{"compound": "hexagonal ZrWC2", "space_group": "#187", "method": "DFT (r2SCAN)", "lattice constant a [Å]": 3.113, "lattice constant c [Å]": 5.431, "density [g/cm³]": 10.90, "mean distance to the nearest neighbour [Å]": 2.220}
{"compound": "orthorhombic W3O8", "space_group": "#65", "method": "DFT (r2SCAN)", "density [g/cm³]": 8.98, "energy above competing phases [meV/atom]": 54, "cohesive energy [eV/atom]": 6.47, "states at Fermi level [per eV per atom]": 0.25}
{"compound": "trigonal Ca4In2Te5", "space_group": "#164", "method": "DFT (r2SCAN)", "formation energy [eV/atom]": -1.45}
{"compound": "hexagonal UPd2Al3", "space_group": "#191", "method": "DFT (PBE)", "formation energy [eV/atom]": -0.58}
{"compound": "triclinic InAlSi2Se6", "space_group": "#1", "method": "hybrid DFT (HSE06)", "calculated least direct gap [eV]": 3.27}
{"compound": "KAgSe", "space_group": "I4/mmm", "experiment": "KAgSe (P4/nmm): volume = 25.84 Å³/atom (diffraction)", "method": "DFT (PBE)", "volume [Å³/atom]": 39.2}
{"compound": "triclinic KNaPb2Se3", "space_group": "#2", "method": "r2SCAN+rVV10", "volume [Å³/atom]": 31.0}
{"compound": "NiO", "space_group": "R-3m", "system": "neutral H interstitial, 28-atom cell", "method": "PW91", "remark": "doubtful: the moment doesn't fit the electron count, so bands are partly filled on this k-mesh", "net spin moment of the cell [μB]": 0.812, "largest spin moment on one atom [μB]": 1.347}
{"compound": "cubic Ca3CTe", "space_group": "#221", "method": "a learned potential, on a structure that the potential relaxed and DFT didn't", "volume by a learned potential, on a structure that it relaxed and DFT didn't [Å³ per atom]": 25.01, "formation energy by a learned potential, on a structure that it relaxed and DFT didn't [eV per atom]": -0.664, "energy above rivals by a learned potential, on a structure that it relaxed and DFT didn't [meV per atom]": 175}
{"compound": "rock-salt CaTe", "space_group": "Fm-3m", "experiment": "volume = 31.93 Å³/atom (diffraction)", "method": "DFT (LDA)", "volume [Å³/atom]": 30.2}
{"compound": "tetragonal Cu2Sb", "space_group": "#129", "method": "PBEsol with the coupling to phonons", "Sommerfeld coefficient γ [mJ/(mol K²)]": 2.71}
{"compound": "rhombohedral CaSn2P2", "space_group": "#166", "method": "r2SCAN+rVV10", "magnetic moment [μB/atom]": 0.00}
{"compound": "MgZn(SeCN)4", "space_group": "R3", "method": "DFT (r2SCAN)", "volume [Å³/atom]": 22.5}
{"compound": "trigonal LiCaAlN2", "space_group": "#156", "method": "hybrid DFT (HSE06)", "calculated band gap [eV]": 3.19}
{"compound": "Hf3ZrO8", "space_group": "Amm2", "system": "Y substituting for Hf (site 1 of 2), 1 in 6", "method": "DFT (PBE)", "net spin moment of the cell [μB]": 0.995, "largest spin moment on one atom [μB]": 0.080}
{"compound": "hexagonal Zr5BeSn3", "space_group": "#193", "method": "DFT (r2SCAN)", "density [g/cm³]": 7.28, "energy above competing phases [meV/atom]": -28, "cohesive energy [eV/atom]": 5.29, "states at Fermi level [per eV per atom]": 0.70}